First-principles data

With DFT-r2SCAN, we obtain for niobium at the tantalum position (site 1 of 2) in hexagonal Ta3PbS6 in #193 (1 in 12) a substitutional energy of -0.17 eV.

Calculations on the MgTe(10-10)/CaMg2As2(0001) interface with r2SCAN+rVV10 yield a work of separation per unit area of 0.797 J/m^2, a shortest film–substrate distance of 2.68 Å and a dipole-induced potential shift at the interface of 1.26 eV.

With DFT-r2SCAN, we obtain for monoclinic SnV4O12 in #5 a stiffness coefficient c44 of 16.8 GPa, a stiffness coefficient c55 of 20.2 GPa, a stiffness coefficient c66 of 38.0 GPa, a stiffness coefficient c15 of -7.6 GPa, a stiffness coefficient c25 of 0.3 GPa and a stiffness coefficient c35 of -3.1 GPa.

Calculations on tetragonal HfPd2Cu in #123 with DFT-r2SCAN yield a DOS at E_F with SOC of 0.28 per eV per atom.

Calculations on hexagonal URhAl in #189 with HISS yield a calculated electronic band gap of 0.00 eV. In experiments on URhAl (P-62m), the band gap is 0 eV (a metal, no gap).

With r2SCAN+rVV10, we obtain for monoclinic MgCdTeSe in #9 (at 300 K) a lattice thermal conductivity (κ_l) along [100] of 4.7 W/mK, a lattice contribution to the b-axis thermal conductivity of 3.8 W/mK and a lattice thermal conductivity κ_l in the c direction of 4.3 W/mK.

With DFT-r2SCAN, we obtain for Pd5PtZn4 in P4/mmm an imaginary part of the interband dielectric function at 0.5 eV of 71, an imaginary part of the interband dielectric function at 0.75 eV of 46, an imaginary part of the interband dielectric function at 1 eV of 32, an imaginary part of the interband dielectric function at 1.25 eV of 19, an imaginary part of the interband dielectric function at 1.5 eV of 15 and an imaginary part of the interband dielectric function at 2 eV of 14.

With DFT-r2SCAN, we obtain for orthorhombic Mg2HfPd3 in #65 an avg. Bader charge (Mg) of 1.58 e, an avg. Bader charge (Hf) of 1.72 e and an avg. Bader charge (Pd) of -1.62 e.

Calculations on cubic W3Mo3Co4Be2C2 in #216 with DFT-PBEsol yield a formation enthalpy of -0.18 eV atom⁻¹.

With r2SCAN+rVV10, we obtain for the Bi2Te3(0001)/AgScO2(01-12) interface a work of separation per unit area of 0.365 J/m^2, a shortest film–substrate distance of 2.98 Å and a dipole-induced potential shift at the interface of 0.0387 eV.

Calculations on orthorhombic HfZr2Cu4Si4 in #71 with DFT-r2SCAN yield an average interband contribution to Im(ε) in the 800–2500 nm range of 23.

With DFT-r2SCAN, we obtain for hexagonal LaMnNi4 in #187 a highest magnetic moment on any atom of 3.57 Bohr magnetons, a magnetisation μ_0M of 0.66 T, a spin polarization ratio at the Fermi energy (absolute value) of 56 % and an energetic preference for ferromagnetism over the lowest-lying alternative ordering of 81 meV per magnetic atom. Measurements on LaMnNi4 (alloy, P6/mmm) find an ordered moment of 3.25 μB (for Mn, 30 K, neutron powder diffraction).

With DFT-r2SCAN, we obtain for orthorhombic La3SbO7 in #63 an average volume per atom of 15.0 Å³ per atom.

With DFT-r2SCAN, we obtain for germanium at the zinc position in a-Zn20Sn20O60 (at.%) (mean over sites) (remark: the same calculation in HSE06 failed its lab check; a learned potential made the glass) an ε(0/2+) − E_v of 1.73 eV.

Calculations on a-(SiO2)0.81(B2O3)0.101(La2O3)0.089 with r2SCAN+rVV10 (remark: a learned potential made the glass) yield an ε_∞ of 2.44 and a static dielectric constant κ of 6.34.

Calculations on monoclinic gallium(III) selenide with DFT-r2SCAN yield a maximum phonon frequency of 298 cm⁻¹, a highest LO phonon frequency at Γ of 298 cm⁻¹, a mean phonon frequency of 159 cm⁻¹, a Debye temperature Θ_D based on the mean phonon frequency ⟨ω⟩ of 305 K, a maximum phonon gap width Δω_max of 20 cm⁻¹ and a vibrational zero-point energy of 29.6 meV per atom.

Calculations on trigonal Zr3TiC2Sn2 in #156 (+2.4% uniaxial strain along [11-20]) with DFT-HSE06 yield an average volume per atom of 17.3 Å³ per atom.

With r2SCAN+rVV10 with HSE06 band edges, we obtain for Cmcm VB(010) on F-43m GaN(110) (remark: this method failed a lab check: a barrier's change between two metals on one substrate) a Schottky barrier height for electrons of 0.62 eV and a Schottky barrier height for holes of 2.39 eV.

Calculations on LiGaO2 in Pna21 with optB88-vdW yield an elastic constant C33 of 160 GPa, an elastic constant C44 of 48.6 GPa and an elastic constant C66 of 50.5 GPa.

With GAM, we obtain for Ta2GaC MAX phase a mean density of states in a window of roughly ±0.2 eV centred on E_F of 0.352 states/eV per atom and a relative energy vs. the R3m polymorph of 4.82 meV per atom.

Calculations on ω-Nb in P6/mmm (+3% uniaxial strain along [1-100]) with r2SCAN+rVV10 yield a calculated electronic band gap of 0.00 eV. As measured, unstrained Nb (Im-3m) has a band gap of 0 eV (a metal, no gap).

Calculations on P21/c Ba3P14(010) on Fm-3m CaO(100) with r2SCAN+rVV10 with HSE06 band edges yield a valence-band edge of Ba3P14 above that of CaO of -0.479 eV and a conduction-band edge of Ba3P14 above that of CaO of -3.36 eV.

With strained cells' levels (r2SCAN, without spin-orbit coupling), we obtain for tetragonal ZnPbP8 in #129 (temperature: 600, bands: hse06, carriers: holes, doping: 19) a hole deformation potential of 1.4 eV.

With r2SCAN with HSE06 band edges, we obtain for aluminum at the magnesium position in magnesite (magnesium carbonate) in #167 (remark: further charges may be stable) an ε(0/1+) − E_v of 6.34 eV and an E_c − ε(0/1+) of 0.82 eV.